First-principles data

Calculations on RbIn(SeO4)2 [R-3, no. 148] with r2SCAN yield an average volume per atom of 16.0 Å^3/atom. Calculations on Ca2NiZn2 [Ibam] with r2SCAN yield an unscreened intraband plasma energy of 2.37 eV, a minimum Drude plasma frequency over polarization directions of 1.93 eV, a lowest plasmon excitation energy of 10.69 eV, a Q_LSP (−ε′/ε″) at 633 nm of 0.55, an αs (opaque sample) of 36 % and a VLT (10 nm film) of 39 %. With r2SCAN, we obtain for NiAu4Ag [P4/mmm] a lowest optical-branch frequency at the BZ center (negative for an imaginary mode) of 45.92 cm⁻¹. Calculations on Ru2Rh5Pt5 [C2/m, no. 12] with r2SCAN yield a magnitude of the Ru spin magnetic moment with spin-orbit coupling of 0.74 μB. With r2SCAN with HSE06 band edges, we obtain for a silicon vacancy defect in orthorhombic Ba2SiO4 [Pnma, no. 62] (remark: further charges may be stable) a ZPL (e⁻ capture at q = -3) of 3.24 eV, a Franck–Condon shift for electron capture at charge -3 of 1.04 eV, a mean energy of the phonons coupled to electron capture by a center of charge -3 of 39 meV, a lower bound on the Huang–Rhys factor S for electron capture in charge state -3 of 26.6, a classical CC-diagram barrier to nonradiative electron trapping by a defect of charge -3 of 1.15 eV and an emission peak energy for radiative electron capture in charge state -3 of 2.19 eV. With r2SCAN+rVV10, we obtain for Ba3SnO [Imma, no. 74] an average volume per atom of 32.1 Å^3/atom. When Ba3SnO (Pm-3m) is measured, the volume is 32.34 Å³/atom (diffraction). With r2SCAN+rVV10, we obtain for LiZnH3 [P21/m, no. 11] an electron effective mass m* of 0.64 m_0. Calculations on sudburyite (PdSb) [P63/mmc] with the RPA on formation and cohesion (on r2SCAN's orbitals) yield an atomisation energy per atom within the random phase approximation (RPA) of 3.61 eV atom⁻¹ and a random-phase-approximation (RPA) formation energy of -0.458 eV atom⁻¹. Calculations on Mg3Ni2Rh [P-3m1, no. 164] with r2SCAN yield a Ni 3d partial density of states at the Fermi level per eV per Ni atom of 0.17 and a Rh 4d partial density of states at the Fermi level per eV per Rh atom of 0.18. Calculations on Zr3Mn3Ge2Si [P-62m, no. 189] with r2SCAN yield a zirconium site moment of -0.36 μB, a manganese site moment of 3.32 μB and a silicon site moment of -0.10 μB. Calculations on Al3N2As [I-4m2, no. 119] with PBEsol yield a density of states within about 0.2 eV of the Fermi energy of 0.103 states/eV per atom. Calculations on NbOBr3 [P-421m, no. 113] (evaluated at temperature T = 600 K) with r2SCAN+rVV10 yield a frequency at 50% cumulative lattice thermal conductivity of 653 cm⁻¹ and a frequency at 90% cumulative lattice thermal conductivity of 819 cm⁻¹. Calculations on C12H18Mn3N4O18 [P-1] with r2SCAN+U+rVV10 yield an elastic stiffness C44 of 33.7 GPa, an elastic stiffness C55 of 15.1 GPa, an elastic stiffness C66 of 19.5 GPa, an elastic stiffness C14 of 1.3 GPa, an elastic stiffness C15 of -4.8 GPa and an elastic stiffness C16 of 4.3 GPa. Calculations on C8H4N2 [P21/c, no. 14] with r2SCAN+rVV10 yield a C 2p PDOS per atom integrated over occupied states of 2.7, a carbon 2p band centre (filled states only, valence band top at zero) of -4.34 eV, a H 1s PDOS per atom integrated over occupied states of 0.7, a hydrogen 1s band centre (filled states only, valence band top at zero) of -5.27 eV, a N 2p PDOS per atom integrated over occupied states of 3.5 and a nitrogen 2p band centre (filled states only, valence band top at zero) of -2.61 eV. With r2SCAN, we obtain for CoBiAs [P21/c, no. 14] a distance between the nearest cobalt and arsenic atoms of 2.32 Å and a distance between the nearest cobalt and bismuth atoms of 2.67 Å. Calculations on rock-salt LuN(100) covered by cubic BAs(100) with r2SCAN+rVV10 with HSE06 band edges yield a VBM of BAs relative to LuN of 0.890 eV and a CBM of BAs relative to LuN of 1.58 eV. With r2SCAN+U, we obtain for SrMoF5 [C2/c] an elastic stiffness C44 of 24.3 GPa, an elastic stiffness C55 of 49.5 GPa, an elastic stiffness C66 of 10.0 GPa, an elastic stiffness C15 of 54.5 GPa, an elastic stiffness C25 of -19.5 GPa and an elastic stiffness C35 of -22.5 GPa. Calculations on TmTaO4 [P2/c, no. 13] with r2SCAN yield a phonon free energy Fph(50 K) of 68 meV atom⁻¹, a phonon free energy Fph(100 K) of 66 meV atom⁻¹, a phonon free energy Fph(200 K) of 56 meV atom⁻¹, a phonon free energy Fph(298 K) of 39 meV atom⁻¹, a phonon free energy Fph(600 K) of -49 meV atom⁻¹ and a phonon free energy Fph(1000 K) of -220 meV atom⁻¹. With r2SCAN, we obtain for Rb2LaReN4 [I-4, no. 82] an E_above_hull of 0.0 meV atom⁻¹, a cohesive energy per atom of 4.76 eV atom⁻¹, a ρ of 5.34 g/cc and a heat of formation with spin-orbit effects included of -0.740 eV atom⁻¹. Calculations on La2HfO5 [C2/c, no. 15] with r2SCAN yield a Pugh's ratio B/G of 2.31, a longitudinal wave speed cL of 5.62 km/s, a transverse wave speed cT of 2.95 km/s, an average elastic wave velocity vm of 3.29 km/s, a Debye temperature of 396 K and a κL,min of 1.0 W/(m·K). With r2SCAN+rVV10, for its lowest face, we obtain for stannite Cu2ZnSiTe4 a surface energy of 0.52 J m-2 and an ionization potential of the surface of 4.68 eV. With r2SCAN, we obtain for RhIrCuSn [F-43m, no. 216] an interband contribution to ε2 at 0.5 eV of 15, an interband contribution to ε2 at 0.75 eV of 20, an interband contribution to ε2 at 1 eV of 25, an interband contribution to ε2 at 1.25 eV of 23, an interband contribution to ε2 at 1.5 eV of 24 and an interband contribution to ε2 at 2 eV of 18. With r2SCAN+U, we obtain for Ni(NO3)3 [Ima2] a ρλ product along the least favorable axis of 135 ×10⁻¹⁶ Ω m² and a transport spin polarisation of 100 %. Calculations on the Ba3Sn2P4 (10-1) surface [P21/c, no. 14] (outermost layer Sn, subsurface P, from the bulk band edges) with HSE06 yield a surface EA of 2.55 eV. Calculations on Cu2SnTe3 [Imm2, no. 44] ((010)-plane biaxial strain: +1.5%) with SevenNet-l3i5 (machine-learned potential) yield an average volume per atom of 29.8 Å^3/atom. With HSE06, we obtain for BaEuCu2Sb2 [P-3m1, no. 164] a calculated Eg (one spin channel) of 0.35 eV. Calculations on ZnAl2I8 [C2/m, no. 12] with r2SCAN+rVV10 yield an average Bader volume of Zn of 13.5 Å^3, an average Bader volume of Al of 6.8 Å^3 and an average Bader volume of I of 49.3 Å^3. Calculations on Fe3Pt4Cu2 [C2/m] with r2SCAN yield an average Bader volume of Fe of 10.1 Å^3, an average Bader volume of Pt of 17.7 Å^3 and an average Bader volume of Cu of 10.7 Å^3. Calculations on YSbO4 [Cmmm, no. 65] with r2SCAN (remark: without LO-TO splitting) yield a highest optical phonon frequency at Γ of 765 cm⁻¹. With r2SCAN+rVV10, we obtain for C2H9GeNO [Pnma, no. 62] a N 2p PDOS per atom integrated over occupied states of 3.0, a nitrogen 2p band centre (filled states only, valence band top at zero) of -4.16 eV, a H 1s PDOS per atom integrated over occupied states of 0.8, a hydrogen 1s band centre (filled states only, valence band top at zero) of -5.13 eV, a Ge 4s PDOS per atom integrated over occupied states of 1.0 and a germanium 4s band centre (filled states only, valence band top at zero) of -9.29 eV. With r2SCAN+rVV10 shifted to the HSE06 gap, we obtain for Ac2NSeBr [C2/m, no. 12] a calculated absorption threshold measured from the band-gap energy of 0.83 eV, a threshold energy for direct absorption of 10 per micrometer of 3.36 eV, an absorption coefficient at 589 nm from direct transitions of 0.00 per μm and a theoretical maximum power conversion efficiency of a 0.5 μm thick solar cell from direct absorption of 5.1 %. Calculations on NdZn2Al2 [I4/mmm, no. 139] with r2SCAN yield a bulk modulus B of 86 GPa.